{"formula": "Zr₃Al₅Sn₂", "sg": "Cmmm", "xc": "r²SCAN", "density [g/cm³]": 5.49, "energy above competing phases [meV/atom]": 89, "cohesive energy [eV/atom]": 4.59, "states at Fermi level [per eV per atom]": 0.35}
{"formula": "Zn2GeO4", "sg": "P4122", "case": "carriers: electrons", "xc": "HSE", "least vertical distance from the electrons' band to the next, near its edge, in HSE06 [eV]": 2.79, "least vertical distance from the electrons' band to the next, near its edge, in HSE06, up to 5 eV [eV]": 2.79}
{"formula": "MgZn₂O₃", "sg": "I4/mmm", "xc": "PET-OMat-S (machine-learned potential)", "mean lattice thermal conductivity at 300 K [W/(m K)]": 8.452, "lattice thermal conductivity across the c axis at 300 K [W/(m K)]": 8.915, "mean lattice thermal conductivity at 300 K with a single isotope of each element [W/(m K)]": 8.539}
{"formula": "(NO₂)BF₄", "sg": "R3m", "xc": "optB86b-vdW", "density [g/cm³]": 2.16, "energy above competing phases [meV/atom]": 33}
{"formula": "titanium dihydride", "sg": "P6̄2m", "xc": "r²SCAN", "formation energy [eV/atom]": -0.38, "experiment": "TiH2 (phase not stated): formation enthalpy = -34.5 kcal/mol (298 K)"}
{"formula": "alpha-lead monoxide", "sg": "P4/nmm", "case": "-0.5% isotropic strain within the (001) plane", "xc": "HSE06@PBE", "calculated smallest direct gap [eV]": 3.273, "experiment": "unstrained PbO (P4/nmm): smallest direct gap = 2.84 eV (300 K, optical absorption)"}
{"formula": "HfPtSi", "sg": "F4̄3m", "case": "temperature: 300", "xc": "Boltzmann equation in PET-MAD, on a structure that the potential relaxed and DFT didn't", "share of the lattice thermal conductivity that is tunnelling between modes at 300 K by the Boltzmann equation in a learned potential [%]": 0.0, "share of the heat-carrying phonons' scattering that is by four-phonon collisions at 300 K by the Boltzmann equation in a learned potential [%]": 6, "free path beyond which half of the heat is carried at 300 K by the Boltzmann equation in a learned potential [nm]": 153.2}
{"formula": "PtBeSi", "sg": "Pnma", "xc": "r²SCAN", "volume [Å³/atom]": 12.6}